DFT results

[GW (G0W0@r2SCAN)] Tl2PtCl6 (Fm-3m): calculated least direct gap = 3.67 eV, quasiparticle weight at valence top = 0.78, quasiparticle weight at conduction bottom = 0.78, calculated band gap with spin-orbit coupling = 3.49 eV, calculated least direct gap with spin-orbit coupling = 3.61 eV
[r2SCAN with HSE06 band edges] Ba2WO3F4 (Cc), substitutional nitrogen on the oxygen site, site 4a at 0.37 0.06 0.79 (remark: further charges may be stable): emission width at 300 K (electron capture at charge 0) = 0.72 eV
[DFT-r2SCAN] MnAl12 (Im-3), at 300 K: frequency below which heat is carried (50%) = 108 cm-1, frequency below which heat is carried (90%) = 262 cm-1
[DFT-r2SCAN] Y6C2OS3 (C2/m): elastic constant (C44) = 90.6 GPa, elastic constant (C55) = 90.7 GPa, elastic constant (C66) = 73.6 GPa, elastic constant (C15) = -15.2 GPa, elastic constant (C25) = 15.4 GPa, elastic constant (C35) = 0.4 GPa
[r2SCAN+U] Sr5Cr5O14 (R-3m): shear modulus = 68 GPa
[PET-MAD-S 1.6 (machine-learned potential)] LiAgBa2Te2F2 (P-4m2), on the lattice of LiAgPb2Te2F2: shear modulus (Hill average) = 28.32 GPa, Young's modulus (Hill average) = 74.12 GPa, elastic constant C11 = 114.4 GPa, elastic constant C12 = 43.04 GPa, elastic constant C13 = 52.50 GPa, elastic constant C33 = 70.39 GPa
[DFT (LDA)] Ir3Ge7-type Mo3Sb7: longitudinal speed of sound = 4.85 km/s, transverse speed of sound = 2.61 km/s, Debye temperature = 313 K [experimental value: Debye temperature 283 K (polycrystal, calorimetric, relaxation calorimetry)]
[r2SCAN+rVV10 shifted to the HSE06 gap] KAtBr2 (R-3m): refractive index at 589 nm (across c) = 1.60, refractive index at 589 nm (along c) = 2.39
[DFT-HSE06] YRu2GeP (I4mm): volume = 16.4 Å³ per atom
[r2SCAN+rVV10] Hg2PCl2 (C2/m): bulk modulus = 58 GPa
[DFT-HSE06] Na2SnSe3 (P21/c): calculated band gap = 2.33 eV
[DFT-HSE06] Cu2CdGeTe4 (I-42m), Cd on Cu's site: transition level above valence band (+1/0) = 0.67 eV, transition level below conduction band (+1/0) = 0.02 eV
[DFT-r2SCAN] Cd2SSe (I41/amd), +1.5% biaxial strain in the (001) plane, other dimensions held (remark: without LO-TO splitting): top optical phonon = 239 cm⁻¹
[PET-OMAD-S (machine-learned potential)] TiB3N4 (Pm): volume = 7.7 Å³ per atom
[r2SCAN+rVV10] Rb3Ce2PaSe6 (C2/m): site moments (Ce) = 1.13 μB, site moments (Pa) = 1.29 μB
[r2SCAN+U+rVV10 shifted to the HSE06 gap] CsKCo2Br8 (P-1): refractive index at long wavelengths = 1.96, electronic permittivity = 3.84, refractive index at 589 nm = 2.39, birefringence at long wavelengths = 0.029, birefringence at 589 nm = 0.165, onset of direct absorption at 1 per μm = 2.18 eV
[DFT-r2SCAN] BaAg9 (Cmmm): ratio of the second-greatest to the greatest of the three principal plasma energies = 0.72, share of sunlight that a flat surface absorbs = 24 %, plasmonic quality −ε1/ε2 at 1064 nm = 1.38, reflectance at 1064 nm = 82 %, contrast of the reflectance between polarisations at 1064 nm = 15 points
[r2SCAN+U] K2FeO4 (Pnma): density = 2.89 g/cm³, energy above competing phases = 73 meV/atom [experimental value: density 2.829 g/cm³]
[r2SCAN+U] CsCu2AsO4 (I-42d): energy of formation = -1.26 eV per atom
[DFT-r2SCAN] Sc3Ru3Ge2Si (P-62m): permittivity at 633 nm (ε1) = 7.2, permittivity at 633 nm (ε2) = 24
[r2SCAN+U] BiCoRuO6 (P312): mean Bader charge (Bi) = 2.22 e, mean Bader charge (Co) = 1.56 e, mean Bader charge (Ru) = 2.16 e, mean Bader charge (O) = -0.99 e
[r2SCAN+rVV10 with HSE06 band edges] AgCd2InSe4 (I-42m), indium on the cadmium site, in the growth that favours it most: formation energy with Fermi level at valence band top (charge +1) = -0.71 eV, formation energy with Fermi level at valence band top (charge 0) = 0.47 eV
[r2SCAN+rVV10] KSc4Zr6C9F2 (R-3m): shear modulus = 90 GPa, Young's modulus = 227 GPa
[DFT-r2SCAN] Hf3NiRh2InAl2 (Amm2): resistivity times mean free path along worst axis = 46.1 ×10⁻¹⁶ Ω m²
[r2SCAN+rVV10] Fm-3m Pt(100) on Fm-3m TaN(100): work of separation = 4.51 J/m², shortest distance across = 2.38 Å, contact potential = 2.79 eV
[DFT-PBEsol] Mg3RuPd2Ge3 (P-62m): bulk modulus = 113 GPa
[DFT-PBEsol] Na2SnGeTe4 (Fmm2): calculated smallest direct gap = 0.217 eV
[r2SCAN+U] Li2CoBr4 (P2/m): energy above hull = 6 meV/atom, density = 4.04 g/cm³
[DFT-r2SCAN] VMnIr6 (P4/mmm): elastic constant (C11) = 607 GPa, elastic constant (C12) = 111 GPa, elastic constant (C13) = 223 GPa, elastic constant (C33) = 511 GPa, elastic constant (C44) = 253 GPa, elastic constant (C66) = 143 GPa
[revPBE0] CdB2GeO6 (R-3): lowest optical phonon at the zone centre (negative if imaginary) = 132.3 cm⁻¹
[DFT-r2SCAN] NiCu2Ag (P2/m) (remark: doubtful): energy of formation = 0.17 eV per atom
[HSE06 + spin-orbit coupling] Ba4ZrTi3O12 (R-3m), free carriers (electrons): Seebeck coefficient at 300 K (doping 1e+18 per cm³) = -453 μV/K, Seebeck coefficient at 300 K (doping 1e+19 per cm³) = -260 μV/K, Seebeck coefficient at 300 K (doping 1e+20 per cm³) = -100 μV/K, Seebeck coefficient at 300 K (doping 1e+21 per cm³) = -41 μV/K